First-principles data

r2SCAN+rVV10 gives C10H8FeN4O2 (P-1, no. 2) a mean Bader basin volume (Fe) of 11.9 Å³, a mean Bader basin volume (C) of 10.5 Å³, a mean Bader basin volume (O) of 16.1 Å³, a mean Bader basin volume (N) of 13.5 Å³ and a mean Bader basin volume (H) of 6.2 Å³.
r2SCAN+U gives MnCrAsO6 (P42nm, no. 102) (calculated at 600 K) a lattice thermal conductivity of 17 W/(m K), an isotopically pure lattice thermal conductivity of 17 W/(m K), a lattice thermal conductivity in 100 nm grains of 12 W/(m K), a lattice thermal diffusivity of 4.3 mm²/s, an isochoric heat capacity of 3.95 MJ/(m³ K) and a heat capacity weighted anharmonic linewidth percent of frequency of 1.6.
HSE06 predicts that TiO2 (Pnma, no. 62) has a calculated smallest direct gap of 4.971 eV. In experiments on TiO2 (anatase, I41/amd), the smallest direct gap is 3.98 eV (experiment quoted from earlier work).
r2SCAN and HSE06 gives KNp(SO4)2 (P-1, no. 2) a static dielectric constant of 9.